Simulation summary

Formula, Space group, Case, Theory, Volume [Å^3/atom], experiment
Lu2O2Te, #139, -, DFT-r2SCAN, 18, -
Cs3K2NaSb2, #26, -, DFT-PBE, 48, -
cubic cesium lead trichloride, #221, -, DFT-PBEsol, 35, volume 35.22 Å³/atom (diffraction)
CCl4F4Si, #215, -, r2SCAN+rVV10, 22, -
famatinite-type In0.25Ga0.75P, #121, -, PET-OMAD-S (machine-learned potential), 21, -
AlRu2Ti, #123, -, SevenNet-l3i5 (machine-learned potential), 14, -
S10Sn2Te2Zr5, #6, non-spin-polarized, r2SCAN+rVV10, 25, -
AgEuSb, #194, -, DFT-r2SCAN, 27, volume 27.03 Å³/atom (diffraction)
F6NaV2, #149, -, r2SCAN+U, 12, -
magnesium dichloride, #122, -, r2SCAN+rVV10, 27, MgCl2 (P-3m1): volume 22.68 Å³/atom (diffraction)
BaAg2Te2, I4/mmm, -, HSEsol, 28, -
Sc3SeBr7, P3m1, -, r2SCAN+rVV10, 29, -
ScTiPb, I4/mmm, -, DFT-PBE, 23, -
antimony(III) selenide, #164, -, DFT-HSE06, 29, Sb2Se3 (Pnma): volume 26.92 Å³/atom (diffraction)
rock-salt titanium mononitride, #225, -, SevenNet-l3i5 (machine-learned potential), 10, volume 9.49 Å³/atom (diffraction)
TlCl, Pm-3m, -, DFT-r2SCAN, 28, volume 29.68 Å³/atom (diffraction)
As2O6S, #18, -, r2SCAN+rVV10, 14, volume 14.31 Å³/atom (diffraction)
In3Ir, #139, -, DFT-r2SCAN, 23, -
Cs2Sb2V, #72, -, r2SCAN+rVV10, 42, -
half-Heusler GePdTi, -, -, PET-OMat-S (machine-learned potential), 18, "GePdTi (P-62m): volume 15.52 Å³/atom (293 K, diffraction)"
2H-tin(IV) sulfide, #164, "(0001) biaxial strain, ε = -3%", PBE+rVV10L, 23, -
Ti3Mo3Al2, R32, -, DFT-PBEsol, 15, -
Hg(IO3)2, P3, -, DFT-PBEsol, 16, Hg(IO3)2 (P21): volume 15.72 Å³/atom (diffraction)
CoH3Mn, #221, -, DFT-r2SCAN, 7, -